DFT results

[DFT-r2SCAN] ZnInGaS4 [I-4], at the lattice parameters of ZnInGaSe4: wavenumber of the lowest-lying optical phonon at the Brillouin zone centre (negative if imaginary) = 91.35 cm^-1, mean clamped-ion dielectric constant = 5.319, isotropically averaged refractive index n(λ → ∞) = 2.306
[DFT-PBEsol] GeO2 [Pna21], +0.5% strain applied along the [100] axis: wavenumber of the lowest-lying optical phonon at the Brillouin zone centre (negative if imaginary) = 85.44 cm^-1, mean clamped-ion dielectric constant = 2.878, isotropically averaged refractive index n(λ → ∞) = 1.696 [experiment: unstrained GeO2 (P42/mnm): electronic permittivity 4.4 (along c); unstrained GeO2 (amorphous): refractive index 1.6 (glass)]
[DFT-PBEsol] MgTa2O6 [C2/m]: wavenumber of the lowest-lying optical phonon at the Brillouin zone centre (negative if imaginary) = -93.76 cm^-1, isotropically averaged refractive index n(λ → ∞) = 2.040 [experiment: MgTa2O6 (P42/mnm): refractive index 2.18 (along c, direct focusing in a polarizing microscope)]
[DFT-PBEsol] monoclinic Ga2Se3, biaxially strained by -0.8% in the (001) plane: wavenumber of the lowest-lying optical phonon at the Brillouin zone centre (negative if imaginary) = 51.40 cm^-1
[DFT (LDA)] AuH4WNS4 [I-4]: wavenumber of the lowest-lying optical phonon at the Brillouin zone centre (negative if imaginary) = -187.8 cm^-1
[DFT-PBEsol] Zn2SnSiN4 [I-4], +2% biaxial strain in the (001) plane, other dimensions held: wavenumber of the lowest-lying optical phonon at the Brillouin zone centre (negative if imaginary) = 154.4 cm^-1, mean clamped-ion dielectric constant = 6.516, isotropically averaged refractive index n(λ → ∞) = 2.553
[DFT-HSE06] V2MoRe [F-43m]: wavenumber of the lowest-lying optical phonon at the Brillouin zone centre (negative if imaginary) = 213.8 cm^-1
[DFT-PBEsol] TaRh2B4 [Immm], +1.5% strain applied along the [001] axis: wavenumber of the lowest-lying optical phonon at the Brillouin zone centre (negative if imaginary) = 117.9 cm^-1